Computed values

Formula & Symmetry & Case & Method & Remark & Result & observed \\
\hline
Ti2Nb2CN3 & P4mm & (110) surface, 4.3 Å film & PBEsol+DMFT & - & electronic specific heat coefficient C$_{el}$/T 15.904 mJ/(mol K²) & - \\
Sr3Y4S8 & C2/m & - & r2SCAN+rVV10 & - & hull distance 72 meV per atom; cohesive energy of the solid 5.56 eV/atom; density of states at the Fermi level 0.24 per eV per atom; band-structure Sommerfeld coefficient γ$_{band}$ 8.4 mJ/(mol K²); ρ$_{calc}$ 3.90 g/cm^3 & - \\
HfFe$_{2}$B$_{2}$ & I4/mmm & - & r2SCAN & - & hull distance 76 meV per atom; cohesive energy of the solid 6.18 eV/atom; density of states at the Fermi level 0.29 per eV per atom; band-structure Sommerfeld coefficient γ$_{band}$ 3.35 mJ/(mol K²); ρ$_{calc}$ 9.90 g/cm^3; DFT+SOC formation energy -0.567 eV/atom & - \\
V$_{5}$S$_{8}$ & P312 & - & r2SCAN+rVV10 & - & hull distance 29 meV per atom; cohesive energy of the solid 4.98 eV/atom; density of states at the Fermi level 0.22 per eV per atom; band-structure Sommerfeld coefficient γ$_{band}$ 6.8 mJ/(mol K²); ρ$_{calc}$ 4.04 g/cm^3 & V5S8 (C2/m): density = 3.9 g/cm³ (single crystal, F2/m setting, measured density) \\
Mn$_{2}$RhPt & P4/mmm & - & r2SCAN & - & hull distance 1 meV per atom; cohesive energy of the solid 4.99 eV/atom; density of states at the Fermi level 0.89 per eV per atom; band-structure Sommerfeld coefficient γ$_{band}$ 8.36 mJ/(mol K²); ρ$_{calc}$ 11.92 g/cm^3; DFT+SOC formation energy -0.590 eV/atom & - \\
DyMn$_{6}$Ge$_{6}$ & P6/mmm & - & r2SCAN & - & hull distance 30 meV per atom; density of states at the Fermi level 0.25 per eV per atom; band-structure Sommerfeld coefficient γ$_{band}$ 7.7 mJ/(mol K²); ρ$_{calc}$ 8.15 g/cm^3; net magnetic moment excluding 4f moments 0.00 μB per formula unit & - \\
Ca$_{5}$ScMg$_{6}$ & Immm & - & r2SCAN & - & hull distance 45 meV per atom; cohesive energy of the solid 2.11 eV/atom; density of states at the Fermi level 0.77 per eV per atom; band-structure Sommerfeld coefficient γ$_{band}$ 21.7 mJ/(mol K²); ρ$_{calc}$ 1.82 g/cm^3 & - \\
TaNi$_{9}$In$_{2}$ & P4/mmm & - & r2SCAN & - & hull distance 23 meV per atom; cohesive energy of the solid 4.73 eV/atom; density of states at the Fermi level 0.55 per eV per atom; band-structure Sommerfeld coefficient γ$_{band}$ 15.5 mJ/(mol K²); ρ$_{calc}$ 10.5 g/cm^3; DFT+SOC formation energy -0.177 eV/atom & - \\
Si$_{0.75}$P$_{0.25}$O$_{x}$ glass & - & - & r2SCAN+rVV10 & a learned potential made the glass & vibrational entropy at 300 K 1.73 k_B per atom; ZPE 106 meV per atom & - \\
Ti$_{6}$RhGa$_{5}$ & Immm & - & r2SCAN & - & hull distance 25 meV per atom; cohesive energy of the solid 4.55 eV/atom; density of states at the Fermi level 0.63 per eV per atom; band-structure Sommerfeld coefficient γ$_{band}$ 17.9 mJ/(mol K²); ρ$_{calc}$ 6.65 g/cm^3 & - \\
CuSn with In substituted for 3 of the 10 Sn atoms & - & - & r2SCAN & - & relative formation volume -4.31 %; formation energy -0.0476 eV/atom; decomposition energy (compound minus competing phases) -0.0031 eV/atom & - \\
CoCuPt$_{8}$ & Cmmm & - & PBEsol+DMFT & - & electronic specific heat coefficient C$_{el}$/T 197.7 mJ/(mol K²) & - \\
CrNbZn$_{4}$ & F$\bar{4}$3m & - & PBEsol+DMFT & - & electronic specific heat coefficient C$_{el}$/T 36.648 mJ/(mol K²) & - \\
FeRh$_{2}$Pt & I$\bar{4}$m2 & - & r2SCAN & - & hull distance 40 meV per atom; cohesive energy of the solid 5.48 eV/atom; density of states at the Fermi level 0.94 per eV per atom; band-structure Sommerfeld coefficient γ$_{band}$ 8.84 mJ/(mol K²); ρ$_{calc}$ 13.66 g/cm^3; DFT+SOC formation energy -0.170 eV/atom & - \\
Cl₄K₂Pt & P4/mmm & - & PET-OMAD-S (machine-learned potential) & - & third-law entropy at 298.15 K 278.39 J/(mol K) & - \\
Sc2GeSe & R-3m & - & r2SCAN & - & hull distance 2 meV per atom; cohesive energy of the solid 5.04 eV/atom; density of states at the Fermi level 0.15 per eV per atom; band-structure Sommerfeld coefficient γ$_{band}$ 1.40 mJ/(mol K²); ρ$_{calc}$ 4.80 g/cm^3 & - \\
Y$_{3}$Rh$_{9}$Sn$_{3}$Si$_{2}$ & P$\bar{6}$2m & - & r2SCAN & - & hull distance 0.0 meV per atom; cohesive energy of the solid 5.66 eV/atom; density of states at the Fermi level 0.18 per eV per atom; band-structure Sommerfeld coefficient γ$_{band}$ 7.3 mJ/(mol K²); ρ$_{calc}$ 9.28 g/cm^3; DFT+SOC formation energy -0.925 eV/atom & - \\
KNaRhO$_{3}$ & C2/m & - & r2SCAN & - & hull distance 20 meV per atom; cohesive energy of the solid 3.98 eV/atom; density of states at the Fermi level 0.06 per eV per atom; band-structure Sommerfeld coefficient γ$_{band}$ 0.78 mJ/(mol K²); ρ$_{calc}$ 4.72 g/cm^3 & - \\
CoTe2 & Pa-3 & - & PBEsol+DMFT & - & electronic specific heat coefficient C$_{el}$/T 8.220 mJ/(mol K²) & CoTe2 (Pnnm): Sommerfeld coefficient = 12.45 mJ/(mol K²) (below 7 K, from the heat capacity, on a single crystal) \\
Zr$_{0.72}$Si$_{0.21}$Al$_{0.07}$O$_{x}$ glass & - & - & r2SCAN+rVV10 & a learned potential made the glass & vibrational entropy at 300 K 2.09 k_B per atom; ZPE 77.1 meV per atom & - \\
Sc2TiNbN4 & P2/m & - & r2SCAN & - & hull distance 72 meV per atom; cohesive energy of the solid 6.69 eV/atom; density of states at the Fermi level 0.36 per eV per atom; band-structure Sommerfeld coefficient γ$_{band}$ 6.80 mJ/(mol K²); ρ$_{calc}$ 5.61 g/cm^3 & - \\
NbVB$_{4}$ & P6/mmm & - & r2SCAN+DMFT at 600 K with a fixed double counting & - & percentage of magnetic-ion-derived states at the poorer edge of the DMFT gap E$_{g}$, reported as 0 if E$_{g}$ is zero or set by a wide band 0.00 %; electronic heat capacity coefficient by DMFT 6.12 mJ/(mol K²) & - \\
SrPbCdO$_{2}$Br$_{2}$ & Cm & - & r2SCAN & - & isochoric heat capacity C$_{V}$ at T = 50 K 74.9 J/(mol K); isochoric heat capacity C$_{V}$ at T = 100 K 114.8 J/(mol K); isochoric heat capacity C$_{V}$ at T = 200 K 147.0 J/(mol K); isochoric heat capacity C$_{V}$ at T = 298 K 159.6 J/(mol K); isochoric heat capacity C$_{V}$ at T = 600 K 170.1 J/(mol K); isochoric heat capacity C$_{V}$ at T = 1000 K 172.9 J/(mol K) & - \\
CaAg$_{2}$Si$_{2}$ & I4/mmm & - & r2SCAN & - & hull distance 10 meV per atom; cohesive energy of the solid 3.73 eV/atom; density of states at the Fermi level 0.26 per eV per atom; band-structure Sommerfeld coefficient γ$_{band}$ 3.10 mJ/(mol K²); ρ$_{calc}$ 5.43 g/cm^3 & - \\